DFT results

compound	symmetry	case	theory	remark	result	observed
ZnGePSb	Cc	-	r2SCAN meta-GGA	doubtful	m_e* 0.17 m₀	-
Sc8Fe3RuPd4	I4/mmm	+1% uniaxial strain along [001], other dimensions held	GGA-PBEsol	-	density of states within about 0.4 eV of the Fermi energy 0.488 states/eV per atom; strain energy E_s 1.018 meV/atom; uniaxial stress (+ tensile, − compressive) 2.091 GPa	-
antifluorite magnesium silicide	-	-	the RPA on formation and cohesion (on r²SCAN's orbitals)	-	RPA cohesive energy 2.62 eV/atom; formation energy from exact exchange plus RPA correlation (EXX+RPA) -0.22 eV/atom	formation enthalpy -67 kJ/mol
Y3Co7Al2	R-3m	-	r2SCAN meta-GGA	-	elastic constant C11 186 GPa; elastic constant C12 86.5 GPa; elastic constant C13 73.5 GPa; elastic constant C33 212 GPa; elastic constant C44 49.0 GPa; elastic constant C14 16.9 GPa	-
FePd(100) [P4/mmm]/Ba3P2O8(01-15) [R-3m] stack, fit 2	-	-	r²SCAN+rVV10	this method failed a lab check: work of separation	interfacial work of separation 1.05 J m⁻²	-
ZrPtAu(0 0 1) slab	I4mm	-	r2SCAN meta-GGA	-	surface energy σ 1.85 J m⁻²	-
K2BaHgAs2	Pmc2_1	-	r²SCAN+rVV10	-	⟨q_Bader⟩(K) 0.73 e; ⟨q_Bader⟩(Ba) 1.32 e; ⟨q_Bader⟩(Hg) -0.19 e; ⟨q_Bader⟩(As) -1.30 e	-
Mn2Co4GaAl	P4/mmm	-	r2SCAN meta-GGA	-	DOS at E_F 0.52 per eV per atom	-
TlIn2GaCl4	P2/m	-	r²SCAN+rVV10	-	m_e* 0.34 m₀	-
Ti8CN7	Fm-3m	dilute Sn impurity	r2SCAN meta-GGA	it replaces Ti; with a chemical potential of -2.24 eV for the replaced atom	enthalpy of solution from the pure element 4.59 eV	-
Li2UHf2Se6	C2/m	-	r2SCAN meta-GGA	-	saturation magnetisation μ_0M_s 0.15 T; DOS spin polarization at E_F 7 %	-
Ca3Ga2N4	C2/c	Li on Ca's site, site 4e at 0 0.1 0.25	DD-RSH-CAM	further charges may be stable	ε(+/-) − E_v 0.22 eV; E_c − ε(+/-) 3.32 eV	-
SrCaSb	I4/mmm	-	r²SCAN+rVV10	-	in-plane (ab) hole effective mass 1.9 m₀; effective mass of holes in the c direction 3.0 m₀	-
4Hb-tantalum disulfide	P6_3/mmc	-2.25% biaxial strain parallel to (11-20)	r²SCAN+D3(BJ)	without LO-TO splitting	highest Γ-point phonon frequency 407 cm^-1	unstrained TaS2 (2H, P63/mmc): highest zone-centre phonon 404 cm⁻¹ (single crystal, 300 K, Raman spectroscopy)
Ga3PAs2	I-4m2	-	GFN1-xTB (tight binding)	-	bulk elastic modulus 60 GPa	-
Ba6Sr2Ni	Fm-3m	-	r2SCAN meta-GGA	-	V_zz at the Sr nucleus 0.00 ×10²¹ V/m²; V_zz at the Ni nucleus 0.00 ×10²¹ V/m²	-
Ba6H8S	R-3	-	HSE06 hybrid DFT	-	theoretical E_g (one spin channel) 3.66 eV	-
C2H9BKN	P2_1/c	-	r²SCAN+rVV10	-	average Bader volume of K 20.3 Å3; average Bader volume of B 2.8 Å3; average Bader volume of C 8.6 Å3; average Bader volume of N 12.5 Å3; average Bader volume of H 8.7 Å3	-
Fe2Ta2O7	C2/m	-	r²SCAN+U	-	calculated density 6.34 g/cm^3	-
CaMg2N2 (calcium magnesium nitride)	P-3m1	electron transport	HSE06 with spin–orbit coupling	-	Seebeck coefficient at room temperature and a carrier concentration of 1e+18 cm⁻³ -312 μV K⁻¹; Seebeck coefficient at room temperature and a carrier concentration of 1e+19 cm⁻³ -135 μV K⁻¹; Seebeck coefficient at room temperature and a carrier concentration of 1e+20 cm⁻³ -45 μV K⁻¹	-
chalcostibite copper antimony disulfide	-	-	r2SCAN meta-GGA	-	modulus of rigidity (G) 29 GPa; modulus of elasticity 72 GPa	-
tetragonal scheelite BVO	-	-	N12	doubtful: it includes the strain energy of another functional's geometry	E_form -1.93 eV/atom	-
V4GaGeN2	P-6m2	-	r2SCAN meta-GGA	-	unscreened intraband plasma energy 3.89 eV; smallest eigenvalue of the unscreened plasma frequency tensor 2.62 eV; first (lowest) plasmon energy 16.83 eV; plasmonic quality factor −ε_1/ε_2 at 633 nm 0.03; total solar absorptance of an opaque surface 41 %; visible light transmittance of a 10 nm film 28 %	-
ZnCo3F8	C222	calculated at 300 K	r²SCAN+U	-	cubic anharmonic force as a percentage of the harmonic force at classical thermal displacements 23; 4ph percentage of the scattering rate of heat-carrying modes 11; percentage of κ_lat carried by phonon coherences 10	-
amorphous Fe8CoB	-	-	r2SCAN meta-GGA	a learned potential made the glass	mass density (ρ) 7.612 g/cm^3; average atomic coordination 12.5; average bond length 2.532 Å; energy of formation 0.0706 eV/atom	-
NaAgS2O3·H2O	Pc	-	r2SCAN meta-GGA	-	ratio of bulk modulus to shear modulus 2.88; longitudinal acoustic velocity 3.93 km/s; shear wave velocity 1.91 km/s; average speed of sound 2.15 km/s; T_D 268 K; minimum lattice contribution to the thermal conductivity 0.76 W/m-K	-
ZrNCl/PtSe2 vdW heterojunction	-	-	r²SCAN+rVV10	-	interlayer binding energy 12.68 meV/Å²; d_int 3.436 Å; interface dipole (ID) -0.102 eV	-
Cs2PdI2Cl4(1 0 0) slab	I4/mmm	4.0 Å thick film	HSE06 hybrid DFT	-	surface IP 6.99 eV	-
LaNb3O8	Pmma	-	r2SCAN meta-GGA	-	largest atomic magnetic moment 0.32 μ_B; saturation magnetisation μ_0M_s 0.00 T; abs((N_↑ − N_↓)/(N_↑ + N_↓)) at E_F 0.00 %; energy gain of the FM state over the most stable alternative spin configuration -26 meV per magnetic atom	-
amorphous NiCuSi (atomic ratio Ni:Cu:Si = 76:11:13)	-	-	r2SCAN meta-GGA	a learned potential made the glass; some cells are partly ordered; this method failed its lab check	lattice thermal conductivity at room temperature 0.96 W/m-K	-
ordered Ga0.8Al0.2Sb	R3m	neodymium incorporated on the gallium sublattice, 3a site (0, 0, 0.2), most favorable growth conditions for the defect	r²SCAN+rVV10 with HSE06 band edges	-	formation energy ΔE_f with the Fermi level at the center of the bandgap 2.44 eV	-
CaZnSi(10-10) slab	P6_3/mmc	terminated by a half-occupied layer of Ca over ZnSi	r2SCAN meta-GGA	-	surface energy σ 1.38 J m⁻²	-